Simulation summary

triclinic Zn16Hf15MoO48 (P1, #1) was studied in hybrid DFT (HSE06), where its calculated band gap equals 2.1 eV.
triclinic C13H10CrO5S (P-1, #2) was studied in hybrid DFT (HSE06), where its calculated band gap equals 2.7 eV.
CsAgCuCl4 (P21/m) was studied in hybrid DFT (HSE06), where its calculated band gap equals 1.3 eV.
Within r²SCAN+rVV10, tetragonal Pd5PbSe2 (I4/mmm, #139) is found to have a calculated band gap of 0.0 eV.
Within DFT (r2SCAN), monoclinic Cu2GeS3 is found to have a calculated band gap of 0.4 eV. As measured, Cu2GeS3 (Cc) has a band gap of 1.65 eV (powder, 295 K, quantum-efficiency edge).
Within hybrid DFT (HSE06), BaCaCuAg (Amm2) is found to have a calculated band gap of 0.0 eV.
monoclinic Tl3HoSb2Se6 (C2/m, #12) was studied in hybrid DFT (HSE06) (remark: 4f levels left out), where its calculated band gap equals 1.1 eV.
Within hybrid DFT (HSE06), orthorhombic CdMg2SeTe2 (C222, #21) (using the CdMg2STe2 cell parameters) is found to have a calculated band gap of 1.7 eV.
Within r²SCAN+rVV10, orthorhombic AlSiCN (Pmn2_1, #31) is found to have a calculated band gap of 3.4 eV.
Within r²SCAN+rVV10, the (100) surface of MgMnGe (P4/nmm) (9.6 Å film) is found to have a calculated band gap of 0.0 eV.
monoclinic GaGeO2N (C2/m, #12) was studied in hybrid DFT (HSE06), where its calculated band gap equals 3.7 eV.
trigonal TaW2Se2S4 (P3m1, #156) was studied in hybrid DFT (HSE06), where its calculated band gap equals 0.0 eV.
The (001) surface of MoRu6Al5 (Immm) (6.3 Å film) was studied in HISS, where its calculated band gap equals 0.0 eV.
Within hybrid DFT (HSE06), tetragonal Sc5As4S (I4/mmm, #139) is found to have a calculated band gap of 0.0 eV.
hexagonal CuTiSn (P6_3mc, #186) was studied in SCAN, where its calculated band gap equals 0.0 eV.
Within hybrid DFT (HSE06), hexagonal Sr2Al3Ge (P-6m2, #187) is found to have a calculated band gap of 0.0 eV.